With r2SCAN, we obtain for Nb5Mo4Cu in P4/mmm, #123 a density of states N(E) averaged over approximately EF ± 0.4 eV of 0.764 states/eV per atom.

Calculations on neutral V_Pd (12-fold site) in Sr2Pd5P2 in P4/mmm, #123 (36-atom simulation cell) with r2SCAN yield a density of states N(E) averaged over approximately EF ± 0.4 eV of 0.366 states/eV per atom.

With optPBE-vdW, we obtain for Sc6Ge2PS3 in C2/m, #12 a density of states N(E) averaged over approximately EF ± 0.4 eV of 0.266 states/eV per atom.

With r²SCAN+rVV10, we obtain for MgZrRuRh in F-43m, #216 a density of states N(E) averaged over approximately EF ± 0.4 eV of 0.530 states/eV per atom.

Calculations on MnPtNi6 in P4/mmm, #123 (superlattice period 2 + 2) with LDA yield a density of states N(E) averaged over approximately EF ± 0.4 eV of 1.446 states/eV per atom, a DOS spin polarization near EF of -6.64 %, a largest local magnetic moment (spin contribution) of 2.798 μB, a MAE (positive for easy axis) of -0.074 meV/atom, a magnetocrystalline anisotropy constant K (K > 0 for an easy axis) of -1.098 MJ/m³ and an orbital contribution to the magnetic moment of the most magnetic element of 0.020 μB.

Calculations on neutral Sc_Rh in Sc2Rh4Cu2B in I4/mmm, #139 (36-atom simulation cell) with r²SCAN+rVV10 yield a density of states N(E) averaged over approximately EF ± 0.4 eV of 0.261 states/eV per atom.

With MS1, we obtain for a neutral Al-on-Co antisite in CoAl3 in Cmcm (24-atom cell) a density of states N(E) averaged over approximately EF ± 0.4 eV of 0.331 states/eV per atom.

With r2SCAN, we obtain for Pd5Al7 in I4mm, #107 a density of states N(E) averaged over approximately EF ± 0.4 eV of 0.310 states/eV per atom.

With TASK, we obtain for C14 PuOs2 (remark: doubtful) a density of states N(E) averaged over approximately EF ± 0.4 eV of 1.491 states/eV per atom, a DOS spin polarization near EF of 49.91 % and a largest local magnetic moment (spin contribution) of 5.201 μB.

With PBEsol, we obtain for titanium monoselenide in P-6m2, #187 a density of states N(E) averaged over approximately EF ± 0.4 eV of 0.368 states/eV per atom.

With PBEsol+SOC, we obtain for Sr2CuFeO3Se in P4/nmm a density of states N(E) averaged over approximately EF ± 0.4 eV of 0.396 states/eV per atom, a largest local magnetic moment (spin contribution) of 3.502 μB and a max. abs. orbital moment on a single atom of 0.068 μB. Experiment gives it an ordered moment of 4.07 μB (for Fe, 1.5 K, neutron powder diffraction).

With r2SCAN, we obtain for Fe7Pt2Co5 in P4/mmm (at 3 GPa) a density of states N(E) averaged over approximately EF ± 0.4 eV of 0.521 states/eV per atom, a DOS spin polarization near EF of -51.53 % and a largest local magnetic moment (spin contribution) of 3.082 μB.

With N12, we obtain for TaMoN in P4/nmm a density of states N(E) averaged over approximately EF ± 0.4 eV of 0.283 states/eV per atom.

Calculations on Mn3Cr5Fe3Si5 in R3m, #160 (+3% biaxial (0001) strain at constant perpendicular cell length) with r2SCAN (remark: doubtful: the cells may be in different spin or electronic states, so their differences needn't come from the stated change) yield a density of states N(E) averaged over approximately EF ± 0.4 eV of 0.588 states/eV per atom.

Calculations on Sn7Ge4Si in P3m1, #156 (ε_biax = +1.6% in the (0001) plane) with v2-sregTM yield a density of states N(E) averaged over approximately EF ± 0.4 eV of 0.108 states/eV per atom.

With LDA, we obtain for Ag2ScAsSe4 in Imma, #74 a density of states N(E) averaged over approximately EF ± 0.4 eV of 0.095 states/eV per atom.